Calculated properties

With r2SCAN+U, we obtain for Mn$_{4}$NCl$_{5}$ (#82) a calculated density of 2.65 g/cm^3 and a formation energy with respect to competing phases of 120 meV per atom. With r²SCAN, we obtain for Cs$_{3}$SrAlSn$_{3}$ (#36) a calculated density of 3.92 g/cm^3, a formation energy with respect to competing phases of 81 meV per atom and a cohesive energy (E$_{coh}$) of 2.50 eV per atom. Calculations on Cs$_{2}$NiFeO$_{4}$ (#82) with r2SCAN+rVV10 yield a calculated density of 5.23 g/cm^3, a formation energy with respect to competing phases of 31 meV per atom and a cohesive energy (E$_{coh}$) of 4.42 eV per atom. Measurements on UO2(O2)·2H2O (Pnma) find a density of 4.66 g/cm³ (293 K). Calculations on metastudtite UO$_{2}$(O$_{2}$)·2H$_{2}$O with r2SCAN+rVV10 yield a calculated density of 4.72 g/cm^3, a formation energy with respect to competing phases of 44 meV per atom and a cohesive energy (E$_{coh}$) of 4.68 eV per atom. Calculations on cerium monotelluride (CeTe) (#63) with GGA-PBE yield a calculated density of 7.13 g/cm^3, a formation energy with respect to competing phases of 133 meV per atom, a cohesive energy (E$_{coh}$) of 4.64 eV per atom and a DOS(E$_{F}$) of 2.97 per eV per atom. Measurements on CaPd2As2 (I4/mmm) find a = 4.299, c = 10.102 Å. Calculations on CaPd2As2 (I4/mmm) with GGA-PBEsol yield a calculated density of 7.199 g/cm^3, a mean NN distance of 2.639 Å, an a of 4.282 Å, a lattice constant c of 10.14 Å and an avg. NN distance at the Pd site (4 neighbors) of 2.507 Å. Calculations on Bi2MgTe4 (P3m1) with r2SCAN+rVV10 yield a calculated density of 6.53 g/cm^3, a formation energy with respect to competing phases of 63 meV per atom and a cohesive energy (E$_{coh}$) of 2.84 eV per atom. Calculations on Te15Br2Cl2 (C2) with r2SCAN+rVV10 yield a calculated density of 5.18 g/cm^3, a formation energy with respect to competing phases of 50 meV per atom and a cohesive energy (E$_{coh}$) of 2.39 eV per atom. With r²SCAN, we obtain for Pr$_{2}$MgO$_{4}$ (#64) a calculated density of 6.57 g/cm^3 and a formation energy with respect to competing phases of 35 meV per atom. Calculations on Ca$_{2}$Bi$_{5}$ (#127) with r²SCAN yield a calculated density of 8.34 g/cm^3, a formation energy with respect to competing phases of 111 meV per atom, a cohesive energy (E$_{coh}$) of 2.65 eV per atom and a DOS(E$_{F}$) of 0.45 per eV per atom. Calculations on Cs$_{3}$W$_{2}$NCl$_{10}$ (#139) with r2SCAN+U+rVV10 yield a calculated density of 3.92 g/cm^3 and a formation energy with respect to competing phases of 52 meV per atom. With r²SCAN, we obtain for NaCaAs (#129) a calculated density of 3.11 g/cm^3, a formation energy with respect to competing phases of 28 meV per atom and a cohesive energy (E$_{coh}$) of 3.03 eV per atom. Calculations on Be(N$_{3}$)Cl (#52) with r2SCAN+rVV10 yield a calculated density of 1.61 g/cm^3, a formation energy with respect to competing phases of 324 meV per atom and a cohesive energy (E$_{coh}$) of 4.34 eV per atom. Calculations on CsUO$_{3}$Cl (#11) with r²SCAN yield a calculated density of 5.43 g/cm^3, a formation energy with respect to competing phases of -28 meV per atom and a cohesive energy (E$_{coh}$) of 5.60 eV per atom. Experiment gives ZnAl2Se4 (I-4) a density of 4.37 g/cm³ (chalcopyrite type) and a = 5.556, c = 10.89 Å (powder X-ray diffraction). With GGA-PBEsol, we obtain for defect chalcopyrite zinc aluminum selenide a calculated density of 4.380 g/cm^3, a mean NN distance of 2.414 Å, an a of 5.519 Å, a lattice constant c of 10.83 Å and an avg. NN distance at the Zn site (4 neighbors) of 2.457 Å. With r²SCAN, we obtain for Ra$_{2}$AgO$_{3}$ (#131) a calculated density of 8.46 g/cm^3, a formation energy with respect to competing phases of 40 meV per atom, a cohesive energy (E$_{coh}$) of 4.25 eV per atom and a DOS(E$_{F}$) of 0.07 per eV per atom. Calculations on chalcopyrite MgSiAs2 (I-42d) with r²SCAN yield a calculated density of 3.59 g/cm^3, a formation energy with respect to competing phases of -21 meV per atom and a cohesive energy (E$_{coh}$) of 3.45 eV per atom. With r²SCAN, we obtain for CuMg2I2Br3 (P21/m) a calculated density of 4.08 g/cm^3, a formation energy with respect to competing phases of 17 meV per atom and a cohesive energy (E$_{coh}$) of 2.96 eV per atom. With r²SCAN, we obtain for Al$_{2}$SiS (#122) a calculated density of 2.19 g/cm^3, a formation energy with respect to competing phases of 77 meV per atom and a cohesive energy (E$_{coh}$) of 4.14 eV per atom. With r²SCAN, we obtain for EuTiN$_{2}$ (#166) a calculated density of 7.73 g/cm^3, a formation energy with respect to competing phases of 113 meV per atom, a cohesive energy (E$_{coh}$) of 5.65 eV per atom and a DOS(E$_{F}$) of 0.53 per eV per atom. With r²SCAN, we obtain for Cu$_{3}$Be$_{2}$H (#119) a calculated density of 6.45 g/cm^3, a cohesive energy (E$_{coh}$) of 3.58 eV per atom and a DOS(E$_{F}$) of 0.164 per eV per atom. Calculations on Tm$_{2}$NiAs$_{2}$ (#194) with r²SCAN yield a calculated density of 9.23 g/cm^3, a formation energy with respect to competing phases of 28 meV per atom and a DOS(E$_{F}$) of 0.21 per eV per atom. With r2SCAN+rVV10, we obtain for NaHgCl3 (Pnma) a calculated density of 4.35 g/cm^3, a formation energy with respect to competing phases of 26 meV per atom and a cohesive energy (E$_{coh}$) of 2.50 eV per atom. Calculations on KBi$_{2}$FeO$_{6}$ (#4) with r²SCAN yield a calculated density of 7.53 g/cm^3, a formation energy with respect to competing phases of 57 meV per atom and a cohesive energy (E$_{coh}$) of 4.06 eV per atom. When UN (Fm-3m) is measured, the cohesive energy is 1286 kJ/mol (heats of formation). When UN (fcc, Fm-3m) is measured, the density is 14.4 g/cm³. Calculations on uranium(III) nitride (UN) (#166) with r²SCAN yield a calculated density of 14.14 g/cm^3, a formation energy with respect to competing phases of -113 meV per atom, a cohesive energy (E$_{coh}$) of 6.64 eV per atom and a DOS(E$_{F}$) of 0.60 per eV per atom. With r2SCAN+U, we obtain for MnReF$_{6}$ (#148) a calculated density of 5.31 g/cm^3. With r2SCAN+rVV10, we obtain for NbWO5(OH) (P1) a calculated density of 5.93 g/cm^3, a formation energy with respect to competing phases of 22 meV per atom and a cohesive energy (E$_{coh}$) of 6.18 eV per atom. Experimentally, Sb2O3 (phase not stated) has a density of 5.82 g/cm³ and a cohesive energy of 4.14 eV per atom (heats of formation). With r2SCAN+rVV10, we obtain for antimony sesquioxide (Sb$_{2}$O$_{3}$) (#15) (non-spin-polarized) a calculated density of 6.03 g/cm^3 and a cohesive energy (E$_{coh}$) of 4.26 eV per atom. With r²SCAN, we obtain for Na2LiHg (F-43m) a calculated density of 4.39 g/cm^3, a formation energy with respect to competing phases of 53 meV per atom, a cohesive energy (E$_{coh}$) of 1.19 eV per atom and a DOS(E$_{F}$) of 0.46 per eV per atom. With r2SCAN+U, we obtain for NaCrF$_{4}$ (#5) a calculated density of 3.40 g/cm^3. Calculations on K$_{3}$GdF$_{6}$ (#14) with r2SCAN+rVV10 yield a calculated density of 3.50 g/cm^3, a formation energy with respect to competing phases of 48 meV per atom and a cohesive energy (E$_{coh}$) of 4.79 eV per atom. With r2SCAN+U, we obtain for NiAcF$_{6}$ (#12) a calculated density of 6.59 g/cm^3 and a formation energy with respect to competing phases of -1 meV per atom.